First-principles data

Zr3CN2 (Cm); SOGGA11; formation energy -1.10 eV atom⁻¹
Fe3Ir3Rh2 (Pmmm); r2SCAN; formation energy -0.11 eV atom⁻¹
CsSr2PuO5 (Immm); r2SCAN+U; formation energy -2.91 eV atom⁻¹
Bi2CaIn2 (P6_3/mmc); r2SCAN+rVV10; formation energy -0.42 eV atom⁻¹
TmFe6Ge6 (Immm); r2SCAN; formation energy -0.22 eV atom⁻¹
Nb3Te0.75Ga0.25 (Pm-3n), disordered solid solution; r2SCAN; formation energy -0.27 eV atom⁻¹
BaLaN4 (C2); r2SCAN; formation energy -0.83 eV atom⁻¹
La8CoRhAu2 (P2/m); r2SCAN; formation energy -0.40 eV atom⁻¹
S3Se2TeW3 (Cm); r2SCAN+D3(BJ); formation energy -0.69 eV atom⁻¹
CaGaMgSr (F-43m); HSE06; formation energy -0.21 eV atom⁻¹
Ti3Rh2In3 (P-62m); r2SCAN; formation energy -0.56 eV atom⁻¹
HgS (P63/mmc); HSE06+D3(BJ); formation energy -0.07 eV atom⁻¹; vs experiment: HgS (α, P3121): formation enthalpy -58 kJ/mol
AuO4P (C2/c); r2SCAN; formation energy -1.44 eV atom⁻¹
pyrite-type PtSb2 (Pa-3); PBE+D3; formation energy -0.49 eV atom⁻¹; vs experiment: formation enthalpy -161 kJ/mol (at 298 K, by direct synthesis calorimetry)
CuLaMnP2 (I-4m2); r2SCAN; formation energy -0.97 eV atom⁻¹
BGaNa2O4 (P2_1/c); r2SCAN; formation energy -2.19 eV atom⁻¹
Hf2La2O5Se2 (I4/mmm); PBEsol; formation energy -3.12 eV atom⁻¹
As3Sn4 (R-3m); rVV10; formation energy -0.08 eV atom⁻¹
Al2AuCoIr2Ti2 (P-4m2); r2SCAN; formation energy -0.77 eV atom⁻¹
S2Sc5Si2 (Cmce); r2SCAN; formation energy -1.33 eV atom⁻¹
Au4GeZn4 (I4/mmm); LDA; formation energy -0.09 eV atom⁻¹
DyIr2Zr3 (Fd-3m); r2SCAN; formation energy -0.64 eV atom⁻¹
Cs4Mg2PbSn (Amm2); r2SCAN; formation energy -0.25 eV atom⁻¹
MoSe4Br (P-1); r2SCAN+rVV10; formation energy -0.44 eV atom⁻¹
CuGa2Rh4Zn (I4mm); vdW-DF-cx (remark: doubtful: it includes the strain energy of another functional's geometry); formation energy -0.48 eV atom⁻¹
CaMg2P2 (P-3m1); r2SCAN+rVV10; formation energy -1.15 eV atom⁻¹
AuCV3 (Pm-3m); r2SCAN; formation energy -0.38 eV atom⁻¹
Sc3GaInN5 (Imm2); r2SCAN+SOC (remark: doubtful: it includes the strain energy of another functional's geometry); formation energy -1.28 eV atom⁻¹
LiMgPtAl (P4/nmm); r2SCAN; formation energy -0.79 eV atom⁻¹
In2B6N5P3 (P3m1); HSE06; formation energy 0.01 eV atom⁻¹
FePb4S14Sb6 (P2_1/c); LAK (remark: it relaxed far from the starting structure); formation energy -0.48 eV atom⁻¹
FeRuSnZr (F-43m); r2SCAN; formation energy -0.32 eV atom⁻¹